Simulation summary

Compound  Space group  Case  Theory  Remark  Result  lab value
tetragonal Nb5Cu(1 1 0)  P4/mmm  -  PBEsol  -  workfunction 4.56 eV  -
tetragonal Y2Ni3GaSn4  P-4m2  -  r2SCAN  -  g(E_F) 0.36 per eV per atom  -
monoclinic CrNb2S6  C2/m  -  r2SCAN+rVV10  -  phonon free energy at 50 K 43 meV/atom; phonon free energy at 100 K 41 meV/atom; phonon free energy at 200 K 27 meV/atom; phonon free energy at 298 K 4 meV/atom; phonon free energy at 600 K -108 meV/atom; phonon free energy at 1000 K -314 meV/atom  -
hexagonal MgSiB4  P6/mmm  -  HSE06  doubtful: it includes the strain energy of another functional's geometry  E_f 0.20 eV/atom  -
orthorhombic La2Cu3(0 1 0)  Cmcm  -  the study of adsorption in HSE06+D4 (starting from r2SCAN's structures)  -  ΔE_ads of H (HSE06-D4) -0.68 eV  -
orthorhombic InGaN2  Pna21  -  r2SCAN+rVV10  -  E_f -0.42 eV/atom  -
tetragonal PrPd2As2  I4/mmm  -  r2SCAN  -  superconducting gap parameter Δ without local 4f moments 0.18 meV; relative spread of the superconducting gap, neglecting 4f magnetic moments 68 %; London penetration length excluding 4f moments 55 nm; coherence length in the absence of 4f local moments 510 nm; phonon-enhanced Sommerfeld coefficient 5.5 mJ/(K² mol of formula units); total density of states at E_F (spin up + spin down) 0.30 per eV per atom  -
orthorhombic HfZr7  Immm  -  PBEsol  -  near-Fermi-level density of states (DOS, window half-width ≈ 0.2 eV) 1.068 states/eV per atom  -
cubic BaPtGe  P213  biaxial ε_∥ = -2%, (001) plane  PET-OMat-S (machine-learned potential)  -  volume per atom 26.7 Å^3/atom  unstrained BaPtGe (P213): volume = 25.59 Å³/atom (diffraction)
orthorhombic SrCaAuZn  Amm2  -  r2SCAN  -  shear modulus of elasticity 14.9 GPa; elastic modulus (E) 39.3 GPa; lateral contraction ratio ν 0.32; calculated density 5.78 g/cm³; bulk modulus (K) 35.9 GPa; A^U 0.32  -
tetragonal TiCu  P4mm  -  r2SCAN  -  calculated E_g 0.00 eV  -
monoclinic Hf2Sb3Te  Cm  -  r2SCAN+rVV10  -  real part of the relative permittivity at 633 nm 15; imaginary dielectric function ε_2(633 nm) 15  -
rhombohedral AgTaO3  R-3c  -  r2SCAN  -  distance to the convex hull 0.0 meV/atom; cohesive energy 6.10 eV/atom; calculated density 9.23 g/cm³; heat of formation with spin-orbit effects included -2.226 eV/atom  AgTaO3 (perovskite type): density = 9.244 g/cm³ (X-ray cell volume)
monoclinic Ga2SnBi2  C2/m  -  r2SCAN+rVV10  -  volume per atom 26.6 Å^3/atom  -
tetragonal Fe2TlS2  I4/mmm  -  r2SCAN  -  unit-cell edge length a 3.652 Å; c-axis length 13.05 Å  a = 3.755, c = 13.35 Å (X-ray diffraction)
cubic HfAuZn2  F-43m  -  LDA  -  lowest zone-center optical phonon frequency (negative if imaginary) 119.2 cm^-1  -